First-principles data

At the PET-OMAD-S (machine-learned potential) level, 4H-C shows a volume of 6 Å³ per atom. In experiments on C (Fd-3m), the volume is 5.67 Å³/atom (diffraction). According to PET-OMAD-S (machine-learned potential), CaAs2O6 [P-31m, no. 162] has a volume of 12 Å³ per atom.